Simulation summary

r2SCAN+D3(BJ) gives Te in Fmmm a volume of 31.1 Å^3/atom. Measurements on Te (P3221) find a volume of 33.77 Å³/atom (diffraction).
r2SCAN+U+rVV10 predicts that PtTiSF6 in C2221 has a volume of 13.6 Å^3/atom.
r2SCAN+D3(BJ)-ATM predicts that AuCaSb in F-43m has a volume of 25.4 Å^3/atom. In the lab, AuCaSb (P63/mmc) shows a volume of 23.85 Å³/atom (diffraction).
r2SCAN+rVV10 gives ZrS2 in C2/m a volume of 23.1 Å^3/atom.
r2SCAN meta-GGA predicts that CaHf4O9 in P-1 has a volume of 11.8 Å^3/atom.
optB88-vdW gives TiNbC in R3m a volume of 13.7 Å^3/atom.
r2SCAN meta-GGA gives K2ZnHfO4 in I-4 a volume of 17.0 Å^3/atom.
DFT (PBEsol) predicts that OsRuP4 in P2/m has a volume of 14.4 Å^3/atom.
r2SCAN+U gives LiHgPu2O8 in Cmmm a volume of 13.9 Å^3/atom.
r2SCAN meta-GGA predicts that CaNbO3 in R-3c has a volume of 12.4 Å^3/atom.
r2SCAN meta-GGA predicts that Sc3ZrO in Cm has a volume of 19.2 Å^3/atom.
r2SCAN meta-GGA predicts that MgTa in P4/nmm has a volume of 20.4 Å^3/atom.
r2SCAN meta-GGA predicts that Ba7In2Se6F8 in C2/m has a volume of 24.3 Å^3/atom. Measurements on it find a volume of 23.82 Å³/atom (153 K, diffraction).
r2SCAN meta-GGA predicts that Sr2Pt2In3 in C2/m has a volume of 24.8 Å^3/atom.
rVV10 predicts that ordered MoTaS1.5Te2.5 in P3m1 has a volume of 24.0 Å^3/atom.
r2SCAN meta-GGA gives CuGeP2 in I-42d a volume of 18.6 Å^3/atom.
PET-OMat-S (machine-learned potential) predicts that TaNi6Si in P4/mmm has a volume of 11.5 Å^3/atom.
r2SCAN meta-GGA gives Th4CSe3 in Cmmm a volume of 24.8 Å^3/atom.
HSE12s+SOC predicts that CaLaCd2 in Fm-3m has a volume of 29.8 Å^3/atom.
r2SCAN+U predicts that Mn4Ta2O9 in Cc has a volume of 11.7 Å^3/atom.
r2SCAN meta-GGA gives Yb6LuScO2 in Fm-3m (remark: doubtful) a volume of 23.3 Å^3/atom.
r2SCAN meta-GGA gives Zr3Fe8Al in P3m1 a volume of 14.4 Å^3/atom.
r2SCAN meta-GGA gives Tb4Co3Ga16 in P4/mmm a volume of 17.1 Å^3/atom.
rMS-RPBEl gives A15 Nb3Ir ((111) biaxial strain, ε = +2.4%) a volume of 17.3 Å^3/atom. Measurements on unstrained Nb3Ir (Pm-3n) find a volume of 16.92 Å³/atom (diffraction).